Computed values

When Ta2ReSbS6 [C2/m] is calculated with optB86b-vdW, the volume is 20.0 A^3/atom.
When AgInTe [Pnma] is calculated with r2SCAN+rVV10, the volume is 27.1 A^3/atom.
When zinc-blende ZnO (at 6 GPa) is calculated with GGA-PBEsol, the volume is 11.3 A^3/atom. In experiments on ZnO (P63mc) at ambient pressure, the volume is 11.80 Å³/atom (diffraction).
When Ta3Ru2 [P4/mmm] (at 4.5 GPa) is calculated with GGA-PBEsol, the ΔV/V is -1.649 %.
When AgCd [Pm-3m] is calculated with LDA, the c44 is 62.81 GPa and the Poisson's ratio from the Hill-averaged bulk and shear moduli is 0.410.
We ran GGA-PBEsol on CaF2 [Fm-3m] (-1% biaxial strain in the (001) plane) and found that its mass per unit volume is 3.295 g/cm³, its average nearest-neighbor distance is 2.338 Å, its shortest center-to-vertex distance in the F coordination polyhedron is 2.338 Å, its maximum distance from F to its first-shell neighbors is 2.338 Å and its out-of-plane strain normal to (001) is 0.578 %. Experiment gives unstrained CaF2 (Fm-3m) a density of 3.18 g/cm³ (natural).
We ran r²SCAN on KGaTi2O6 [Amm2] (no spin) and found that its mass per unit volume is 3.76 g/cm³ and its atomisation energy per atom is 5.84 eV/atom.
We ran AM05+SOC on fcc platinum (+4.5% uniaxial strain along [110]) and found that its volume is 15.1 A^3/atom. When unstrained Pt (Fm-3m) is measured, the volume is 15.09 Å³/atom (diffraction).
We ran PET-MAD-S 1.6 (machine-learned potential) on hcp potassium metal [P63/mmc] and found that its volume is 76.6 A^3/atom. As measured, K (Im-3m) has a volume of 75.62 Å³/atom (diffraction).
We ran r²SCAN on InNbO3 [R3m] and found that its total magnetic moment per atom is 0.00 μB per atom.
When PdBrCl [P21] is calculated with HSE, the calculated smallest direct band-gap energy Eg,dir is 2.12 eV.
When Li4NiN2 [Immm] is calculated with r²SCAN, the shear modulus is 28 GPa and the E is 71 GPa.